{"formula": "Y2BiO2", "sg": "I4/mmm", "xc": "r2SCAN", "E_f [eV atom⁻¹]": -2.99}
{"formula": "rhombohedral cesium mercury cadmium fluoride Cs₂Hg₃CdF₁₂", "sg": "R3̄m, rhombohedral", "xc": "r2SCAN", "NN Hg–F separation [Å]": 2.15, "NN Cd–F separation [Å]": 2.19, "NN Cs–F separation [Å]": 3.13}
{"formula": "trigonal lead tin cadmium telluride Pb₃SnCd₂Te₆", "sg": "P3̄m1, trigonal", "xc": "r2SCAN", "volume [Å3/atom]": 32.1}
{"formula": "tetragonal GaSb (gallium antimonide)", "sg": "P4₂/mnm, tetragonal", "xc": "LDA", "remark": "doubtful: the gap is so narrow that the bands may be crossed or inverted", "calculated minimum direct band gap [eV]": 0.186, "measured": "GaSb (F-43m): band gap = 0.8 eV (80 K, optical absorption edge)"}